Calculated properties

Task: estimate the DFT-r2SCAN result for YCu₅ (space group No. 216).
Answer: volume 14 Å³ per atom
When YCu5 (P6/mmm) is measured, the volume is 14.76 Å³/atom (diffraction).